cobalt platinum phosphide CoPtP in F-43m
functional: DFT (r2SCAN)
mean Bader basin volume (Co): 10.4 Å³
mean Bader basin volume (Pt): 18.1 Å³
mean Bader basin volume (P): 11.9 Å³

YPt2Cu intermetallic in I4/mmm
functional: DFT (r2SCAN)
energy of formation: -0.81 eV per atom

Mg8Ir2MnCu intermetallic in P422
functional: AM05
remark: not the ground state; doubtful: it includes the strain energy of another functional's geometry
energy of formation: -0.09 eV per atom

CaB4S7 in Pmn21, nitrogen substituting for sulfur (NS), 4b site (0.24, 0.84, 0.51), under growth conditions most favorable to the defect
functional: r²SCAN with HSE06 band edges
remark: further charges may be stable
formation energy with Fermi level in mid gap: 1.35 eV

RuCuAl2 intermetallic in Fm-3m
functional: DFT-PBEsol
density of states within about 0.2 eV of the Fermi level: 0.401 states/eV per atom
mean Fermi velocity: 6.865 10⁵ m/s
shear modulus (Hill average): 56.38 GPa
Young's modulus (Hill average): 152.7 GPa
elastic constant C11: 200.6 GPa
elastic constant C12: 162.2 GPa

NiSn4 intermetallic in P4/nbm
functional: HISS
density of states within about 0.4 eV of the Fermi level: 0.336 states/eV per atom

La2NiPN in P21/m
functional: DFT (r2SCAN)
states at the Fermi level: 0.26 per eV per atom

YCoNiGa2 intermetallic in I-4m2
functional: DFT (r2SCAN)
elastic constant (C11): 161 GPa
elastic constant (C12): 68.1 GPa
elastic constant (C13): 92.2 GPa
elastic constant (C33): 164 GPa
elastic constant (C44): 48.6 GPa
elastic constant (C66): 49.9 GPa

I4/mmm TiH2(101) contact to P63mc AlN(11-20)
functional: r²SCAN+rVV10 with HSE06 band edges
remark: this method failed a lab check: a barrier's change between two metals on one substrate
electron barrier: 2.37 eV
hole barrier: 3.27 eV

Mg2LaHgP3 in P63/mmc, +1.2% uniaxial strain along [11-20]
functional: rev-vdW-DF2
calculated band gap: 0.00 eV

brownmillerite Sr2In2O5, native indium interstitial (In_i)
functional: r²SCAN with HSE06 band edges
transition level above valence band (+1/0): 2.28 eV
transition level below conduction band (+1/0): 0.03 eV

barium phosphide BaP10 in Cmc21, selenium substituting for phosphorus (SeP), Wyck. 4a, frac. coords. 0 0.19 0.58, most defect-favoring growth limit
functional: r²SCAN with HSE06 band edges
formation energy with Fermi level at valence band top (charge +1): -0.15 eV
formation energy with Fermi level at valence band top (charge 0): 1.17 eV
formation energy with Fermi level at valence band top (charge -1): 2.50 eV

barium lead telluride BaPb2Te3 in P-3m1, under biaxial strain of +1% in the (0001) plane, other dimensions fixed
functional: hybrid DFT (HSE06)
calculated band gap: 1.79 eV

CsSb(PO4)2(10-11) in P-3, terminated by a half-occupied layer of Cs, with O beneath, from the bulk band edges
functional: DFT (r2SCAN)
surface ionization energy: 7.71 eV

C7H9CuIN in C2/c
functional: r²SCAN+rVV10
electrons per atom (filled shells, N 2p): 3.4
band centre from the valence band top (filled shells, N 2p): -5.96 eV
electrons per atom (filled shells, H 1s): 0.6
band centre from the valence band top (filled shells, H 1s): -6.58 eV
electrons per atom (filled shells, Cu 3d): 9.8
band centre from the valence band top (filled shells, Cu 3d): -1.29 eV

Ni2SiO4 in Fd-3m
functional: LAK
spin moment of Ni: 1.70 μB
lab value: Ni2SiO4 (Pnma): ordered moment = 2.08 μB (for Ni, 2 K, neutron powder diffraction)